Computed values

Formula  Symmetry  Case  Method  Remark  Result  measured
MgCoZn₂  #139  -  r2SCAN  -  mean Bader charge (Mg) 1.58 e; mean Bader charge (Co) -0.73 e; mean Bader charge (Zn) -0.43 e  -
C₆H₁₀O₃  #145  pressure: 2 GPa  SCAN+rVV10  -  volume 7.3 Å³ per atom  C6H10O3 (P32) at ambient pressure: volume 8.81 Å³/atom (180 K, diffraction)
Cu₃AsO₄  #215  electrons  r²SCAN with spin–orbit coupling  The undoped crystal's own electrons and holes change the coefficient by 10 μV/K or more up to 10²¹ per cm³ at 300 K, up to 10²¹ at 600 K and up to 10²¹ at 900 K, and the second set's often at heavier doping and lower temperature too. Those values, of which some even have their sign reversed, hang on the overlap, and on giving electrons and holes the same relaxation time. r2SCAN can close a real gap. HSE06 gives these bands a gap of 0.36 eV  Seebeck coefficient at 600 K (doping 1e+18 per cm³) -8 μV/K; Seebeck coefficient at 600 K (doping 1e+19 per cm³) -8 μV/K; Seebeck coefficient at 600 K (doping 1e+20 per cm³) -9 μV/K; Seebeck coefficient at 600 K (doping 1e+21 per cm³) -21 μV/K  -
MgGaAlTe₂Se₂  #1  -  HSE06  -  theoretical band gap 2.61 eV  -
Cd₆Se₅Te  #6  As_{Se} center (site 3 of 5), 1 out of 10  PBEsol  doubtful  net spin moment of the cell 0.332 μB; largest spin moment on one atom 0.078 μB  -
LaBiAl₂Mo₂O₁₂  #7  -  r²SCAN+U  -  shear modulus 86 GPa; Young's modulus 209 GPa  -
ZnInGaSn  F-43m  -  r2SCAN  -  electrons per atom (filled shells, Sn 5p) 2.5; band centre from the Fermi level (filled shells, Sn 5p) -3.41 eV  -
Sr5As2P6  C2/m  electrons  HSE06 with spin–orbit coupling  -  Seebeck coefficient at 900 K (doping 1e+18 per cm³) -689 μV/K; Seebeck coefficient at 900 K (doping 1e+19 per cm³) -491 μV/K; Seebeck coefficient at 900 K (doping 1e+20 per cm³) -298 μV/K; Seebeck coefficient at 900 K (doping 1e+21 per cm³) -117 μV/K  -